{"compound": "W3IrB3", "space_group": "Cmcm", "method": "DFT-r2SCAN", "formation energy [eV per atom]": -0.3}
{"compound": "Ca2Ag3ZnSn4", "space_group": "P-4m2", "method": "DFT-r2SCAN", "mean interband ε2 from 800 to 2500 nm": 25}
{"compound": "layered perovskite distrontium ruthenate", "space_group": "I4/mmm", "measured": "C33 257.2 GPa (tetragonal layered perovskite, single crystal, 4 K, resonant ultrasound spectroscopy), C44 69.5 GPa (tetragonal layered perovskite, single crystal, 4 K, resonant ultrasound spectroscopy), C66 65.5 GPa (tetragonal layered perovskite, single crystal, 4 K, resonant ultrasound spectroscopy)", "method": "r2SCAN+D4", "elastic constant C33 [GPa]": 258, "elastic constant C44 [GPa]": 65.1, "elastic constant C66 [GPa]": 59.0}
{"compound": "rhombohedral MoS2(0001)/half-Heusler LiAlSi(110) heterointerface", "method": "r2SCAN+rVV10 with HSE06 band edges", "valence offset (film less substrate) [eV]": -0.858, "conduction offset (film less substrate) [eV]": 0.0888}
{"compound": "LaPdSbO6", "space_group": "P312", "method": "DFT-r2SCAN", "static dielectric constant": 14}
{"compound": "BeP2", "space_group": "P21/c", "method": "DFT-r2SCAN", "strongest infrared line [cm-1]": 617, "strongest infrared line's intensity [km/mol]": 81.4, "total infrared intensity [km/mol]": 280, "highest polar longitudinal frequency [cm-1]": 665}
{"compound": "Ti3InO", "space_group": "Cmcm", "system": "at 3 GPa", "method": "DFT-r2SCAN", "volume [Å³ per atom]": 15}
{"compound": "ZrMn3Rh4", "space_group": "Im-3m", "method": "DFT-r2SCAN", "mean Bader charge (Zr) [e]": 1.69, "mean Bader charge (Mn) [e]": 0.77, "mean Bader charge (Rh) [e]": -1.00}
{"compound": "Tl2HgPu3O12", "space_group": "P-1", "method": "r2SCAN+U", "electrons per atom (filled shells, Tl 6s)": 1.8, "band centre from the valence band top (filled shells, Tl 6s) [eV]": -2.59, "electrons per atom (filled shells, Tl 6p)": 0.4, "band centre from the valence band top (filled shells, Tl 6p) [eV]": -2.38, "electrons per atom (filled shells, Hg 5d)": 9.7, "band centre from the valence band top (filled shells, Hg 5d) [eV]": -5.10}
{"compound": "Ni2Rh3Ir2", "space_group": "P-1", "method": "DFT-r2SCAN", "formation energy [eV per atom]": 0.0}
{"compound": "ZnGa4As4S", "space_group": "R3m", "system": "point defect Li_Zn, in the growth that favours it most", "method": "r2SCAN with HSE06 band edges", "formation energy with Fermi level in mid gap [eV]": -0.23}
{"compound": "Hf3RuCN3", "space_group": "Pm-3m", "method": "MACE-MPA-0 (machine-learned potential)", "lowest optical phonon at the zone centre (negative if imaginary) [cm⁻¹]": -87.87}